First-principles data

Within HSEsol, La2PtAl3 [No. 166] (under 2 GPa) is found to have a lowest optical-branch frequency at the BZ center (negative for an imaginary mode) of 89.61 cm-1.
Within HSE, RbTl2Sn2Cl7 [No. 44] is found to have a computed Eg of 2.86 eV.
Within r2SCAN+rVV10 shifted to the HSE06 gap, Cs2KUS4 [No. 10] is found to have a refractive index in the long-wavelength limit of 2.11, a clamped-ion dielectric permittivity ε(∞) of 4.47, an index of refraction at 589 nm of 2.25, a birefringence in the long-wavelength limit of 0.211, an optical anisotropy Δn (589 nm) of 0.282 and a photon energy at which the direct absorption coefficient reaches 1 μm⁻¹ of 2.59 eV.
Within r2SCAN + SOC, Cu2AlF6 [Pnnm] is found to have a spin magnetisation of 0.11 T.
Within r²SCAN, cubic perovskite rubidium tantalate (in the unit cell of KTaO3) is found to have a mean nearest-neighbour distance of 2.160 Å and an average nearest-neighbor distance at the 12-coordinate Rb site of 2.821 Å.
Within r²SCAN, GeOsS [No. 31] is found to have a formation energy relative to the convex hull of 0.0 meV atom⁻¹, an atomisation energy per atom of 5.30 eV per atom, a ρ_calc of 10.17 g/cm³ and a formation energy with SOC of -0.298 eV per atom.
BaNb4O11 [No. 182] was studied in r²SCAN (remark: without LO-TO splitting), where its highest optical phonon frequency at Γ equals 870 cm-1.
Within r2SCAN + SOC, MgTiRhAl [No. 216] (remark: The undoped crystal's own electrons and holes change the coefficient by 10 μV/K or more up to 10¹⁸ per cm³ at 600 K and up to 10¹⁹ at 900 K, and the second set's often at heavier doping and lower temperature too. Those values hang on the gap, and on giving electrons and holes the same relaxation time. HSE06 gives these bands a gap of 1.11 eV) is found to have a 600 K thermoelectric power (TEP) without doping of 72 uV/K and a 900 K thermoelectric power (TEP) without doping of 72 uV/K.
KVMoO6 [Pnma] was studied in HSE, where its magnetic moment equals 0.00 μ_B/atom.
Within GGA-PBEsol, Pt2CuAl5 [Pm] is found to have an electron-phonon resistivity at 300 K of 19.0 uOhm cm.
Within AK13, Fr2KAlCl6 [No. 225] is found to have a directionally averaged long-wavelength refractive index of 1.528 and a birefringence Δn (ne − no) of 0.000.
La5In2Se2 [No. 64] was studied in r2SCAN+rVV10, where its computed Eg equals 0.00 eV.
Within GGA-PBEsol, ordered Ba0.5Ca0.5NbO3 [No. 225] (under 7.5 GPa) (remark: without LO-TO splitting) is found to have a highest optical phonon frequency at Γ of 811 cm-1.
NiCl3 (nickel(III) chloride) [No. 167] was studied in GGA-PBEsol, where its magnetic moment equals 0.19 μ_B/atom.
Within Boltzmann equation in the hybrid HSE06, Cs2WO4 (caesium tungstate) [No. 12] (temperature: 300) is found to have an average phonon linewidth-to-frequency ratio at 300 K from the Boltzmann transport equation with HSE06 of 26.49 %.
Within r2SCAN+rVV10, C16H8Fe3N2O9S2 [No. 2] is found to have a formation energy relative to the convex hull of 289 meV atom⁻¹, an atomisation energy per atom of 5.37 eV per atom and a ρ_calc of 1.96 g/cm³.
Within r²SCAN, Au4InBi [No. 63] is found to have an unscreened plasma energy of the conduction electrons of 5.02 eV, an unscreened plasma energy (minimum over polarisation directions) of 3.87 eV, an energy of the lowest plasmon mode of 10.40 eV, a −ε1/ε2 at 633 nm of 0.75, a solar absorptance of an opaque sample of 26 % and a visible transmittance T_vis at a film thickness of 10 nm of 21 %.
Zn2GeS4 [No. 82] was studied in r²SCAN, where its ρ_calc equals 3.80 g/cm³, its E_hull (compound itself excluded from the hull) equals 19 meV atom⁻¹ and its atomisation energy per atom equals 3.36 eV per atom.
InN (indium mononitride) [No. 61] was studied in r²SCAN, where its V/N equals 16.3 Å³ per atom. When InN (P63mc) is measured, the volume is 15.39 Å³/atom (diffraction).
Within r2SCAN+rVV10, amorphous In-Sn-Al-O (cation ratio In:Sn:Al = 43:32:25) (remark: a learned potential made the glass) is found to have a κ_min (Cahill-Pohl, 300 K) of 1.0 W m-1 K-1, a high-temperature minimum thermal conductivity (Cahill model) of 1.1 W m-1 K-1, a speed of sound (longitudinal) of 5.38 km s⁻¹ and a transverse sound speed cT of 2.79 km s⁻¹.
the a-Al0.9Ga0.1O1.5/InGaP2 interface was studied in r2SCAN with hybrid band edges (remark: a learned potential made the glass; this method failed its lab check), where its conduction band offset (CBO, barrier for electrons) equals 1.693 eV and its valence band offset (VBO, barrier for holes) equals 3.363 eV.
Within r²SCAN, Cs3LaSc2S6 [No. 8] is found to have a lowest optical-branch frequency at the BZ center (negative for an imaginary mode) of 56.53 cm-1, an ε∞ (isotropic average) of 4.983 and a directionally averaged long-wavelength refractive index of 2.232.
Within r²SCAN, iridium-193 Mössbauer spectra of Sc3IrGa2AlGe2 [No. 38] is found to have an Ir Mössbauer isomer shift with respect to iridium metal of 0.70 mm/s.
Within r2SCAN+rVV10, BiScSe [No. 129] is found to have an ωp,a of 6.07 eV, an intraband plasma frequency for b-axis polarisation of 6.07 eV, a plasma energy along the c direction of 1.44 eV and a highest Drude plasma frequency along any direction of 6.07 eV.